Calculated properties

## cubic PdInGe (F-43m, no. 216)
r2SCAN meta-GGA results
d_NN(Pd–Ge): 2.69 Å
d_NN(Pd–In): 2.69 Å

## LiMgOF (P-6m2)
r2SCAN meta-GGA results
B_0: 101 GPa

## rhombohedral PrNpO4 (R-3m, no. 166)
r2SCAN shifted to the HSE06 gap results
zero-frequency electronic refractive index: 2.26
high-frequency dielectric constant ε_∞: 5.12
index of refraction n for 589 nm light: 2.39
optical birefringence (λ → ∞): 0.047
birefringence at 589 nm: 0.091
direct-transition absorption onset at α = 1 × 10⁴ cm⁻¹: 2.62 eV

## (010)-oriented orthorhombic CaAg2GeF8 surface (Cmmm, no. 65), 11.4 Å thick film
HSE06 hybrid DFT results
surface electron affinity (EA): 3.66 eV

## monoclinic antimony trisulfide (Sb2S3) (P21/c, no. 14), temperature: 300
Boltzmann equation in the hybrid HSE06+D3 results
remark: relaxed again to a volume 8% smaller than its try's
average lattice thermal conductivity at 300 K from the Boltzmann transport equation (HSE06): 2.25 W/m·K
HSE06-BTE phonon thermal conductivity at 300 K, minimised over all directions: 1.05 W/m·K
max/min LTC anisotropy at 300 K (DFT-HSE06 + BTE): 3.09
mean frequency-normalised phonon linewidth at 300 K from HSE06 Boltzmann transport: 1.85 %
coherence fraction κ_C/κ_L at 300 K (HSE06, BTE): 6.20 %
observed: Sb2S3 (Pnma): thermal conductivity = 1.3 W/(m K) (300 K)

## CrFe5Al4 (P4/mmm)
TASK results
remark: doubtful
net magnetic moment μ: 0.98 Bohr magnetons per atom

## tetragonal protactinium tetrafluoride (PaF4) (P-421c, no. 114)
r2SCAN meta-GGA results
VB effective density of states at 300 K: 1.2e+20 cm⁻³
spacing between the uppermost valence band and the next one of like spin: 0.25 eV

## tetragonal Rh3IrPt4 (I4/mmm, no. 139)
r2SCAN meta-GGA results
average volume of rhodium atoms by Bader partitioning: 13.4 Å3
average volume of iridium atoms by Bader partitioning: 14.9 Å3
average volume of platinum atoms by Bader partitioning: 15.3 Å3